Calculated properties

hybrid DFT (HSE06) gives Rb3Cs3Cd6AsP5 in P31m (-2.25% uniaxial strain along [1-100]) a computed smallest valence-to-conduction band gap at the same k-point of 0.777 eV, a strain energy E<sub>s</sub> of 4.174 meV/atom and a uniaxial tensile stress (negative in compression) of -1.681 GPa.

B3LYP+SOC gives Ba<sub>2</sub>TiSnO<sub>6</sub> in Pmm2 a computed smallest valence-to-conduction band gap at the same k-point of 4.388 eV.

In experiments on unstrained HfO2 (phase not stated), the smallest direct gap is 5.9 eV. B1WC predicts that HfO<sub>2</sub> in Pca2<sub>1</sub> (ε_[001] = -0.75%, uniaxial) has a computed smallest valence-to-conduction band gap at the same k-point of 6.078 eV.

HSE06@PBE predicts that a sheet of Sb2S3 (-1.6% uniaxial strain along a shortest lattice vector) has a computed smallest valence-to-conduction band gap at the same k-point of 2.226 eV.

hybrid DFT (HSE06) gives Ga<sub>3</sub>AlN<sub>3</sub>P in Pm a computed smallest valence-to-conduction band gap at the same k-point of 0.832 eV.

hybrid DFT (HSE06) gives the K<sub>2</sub>HgTe<sub>2</sub> (010) surface in C2/m (film thickness 10.6 Å) a computed smallest valence-to-conduction band gap at the same k-point of 2.526 eV.

GLLB-SC predicts that GeSi3 in P3m1 (at 8 GPa) has a computed smallest valence-to-conduction band gap at the same k-point of 1.287 eV.

AM05 gives ordered GeTe<sub>0.5</sub>S<sub>1.5</sub> in C2 (ε_[010] = +1%, uniaxial) a computed smallest valence-to-conduction band gap at the same k-point of 1.747 eV.

optB88-vdW gives Mg<sub>2</sub>PbSiSb<sub>4</sub> in I-4 a computed smallest valence-to-conduction band gap at the same k-point of 0.156 eV.

hybrid DFT (HSE06) predicts that RbHgScF<sub>6</sub> in P312 has a computed smallest valence-to-conduction band gap at the same k-point of 5.416 eV.

HSE06+D3 predicts that AsCl<sub>5</sub> in C2/m (under 1.5 GPa) has a computed smallest valence-to-conduction band gap at the same k-point of 2.375 eV.

HISS gives CsRbHOCl in P1 (-0.75% (001) biaxial strain) a computed smallest valence-to-conduction band gap at the same k-point of 5.648 eV, a strain energy E<sub>s</sub> of 0.366 meV/atom and an average in-plane stress (σ<sub>xx</sub> + σ<sub>yy</sub>)/2 (tensile > 0) of -0.272 GPa.

hybrid DFT (HSE06) gives InScBrI3 in P1 (on the lattice of AuScBrI3) a computed smallest valence-to-conduction band gap at the same k-point of 2.007 eV.

GW (G₀W₀@r2SCAN) predicts that TaBiV<sub>2</sub>O<sub>10</sub> in Amm2 has a computed smallest valence-to-conduction band gap at the same k-point of 2.466 eV.

DD-r2SCANH predicts that YbH<sub>4</sub>N<sub>2</sub> in I4<sub>1</sub>/amd (remark: 4f levels left out) has a computed smallest valence-to-conduction band gap at the same k-point of 5.629 eV.

hybrid DFT (HSE06) predicts that HgIn<sub>4</sub>P<sub>4</sub>Te in R3m has a computed smallest valence-to-conduction band gap at the same k-point of 0.341 eV.

Experiment gives BaSi2 (Pnma) a smallest direct gap of 1.39 eV (film, 500 nm, 295 K, direct absorption edge from photocurrent spectrum). hybrid DFT (HSE06) gives BaSi<sub>2</sub> in P4<sub>3</sub>32 (under 4.5 GPa) a computed smallest valence-to-conduction band gap at the same k-point of 0.346 eV.

PBEsol0 predicts that PbMg4SeTe4 in I4/mmm (at 4 GPa) has a computed smallest valence-to-conduction band gap at the same k-point of 1.948 eV.

GW (G₀W₀@PBE) predicts that CsYHgBr<sub>6</sub> in P312 (under 3 GPa) has a computed smallest valence-to-conduction band gap at the same k-point of 3.510 eV.

TPSSh predicts that ordered In<sub>2</sub>S<sub>2</sub>Te<sub>0.5</sub>Se<sub>0.5</sub> in Imm2 ([010]–[001] shear strain: +1.5%) has a computed smallest valence-to-conduction band gap at the same k-point of 2.383 eV.

hybrid DFT (HSE06) gives Be2AlGaSi2P6 in P1 a computed smallest valence-to-conduction band gap at the same k-point of 2.718 eV and a m<sub>h</sub>* (harmonic average over directions) of 0.376 m_e.

DD-r2SCANH gives LiHfRhSi in F-43m a computed smallest valence-to-conduction band gap at the same k-point of 2.532 eV.

hybrid DFT (HSE06) predicts that Sc<sub>2</sub>AlN<sub>3</sub> in Immm (ε_[001] = -0.5%, uniaxial) has a computed smallest valence-to-conduction band gap at the same k-point of 2.887 eV, a strain energy E<sub>s</sub> of 0.391 meV/atom and a uniaxial tensile stress (negative in compression) of -2.239 GPa.

Measurements on unstrained RbCl (Fm-3m) find a band gap of 8.3 eV. HSE06@PBE gives RbCl in Fm-3m (constrained to the KCl lattice) a computed smallest valence-to-conduction band gap at the same k-point of 6.819 eV.